Values from experiment

According to lab measurements, CoTa2O6 (P42/mnm, 18 atoms per cell, powder, neutron diffraction) has a unit cell volume of 205.7 Å³. In the laboratory, MoP (P-6m2, Z = 1, diffraction) shows a unit cell volume of 28.71 Å³. In the laboratory, Bi (A7, R-3m, 6 atoms per cell, hexagonal axes) shows a unit cell volume of 210.4 Å³. According to lab measurements, FeRhO3 (ilmenite, R-3, hexagonal axes, Z = 6) has a unit cell volume of 308.7 Å³.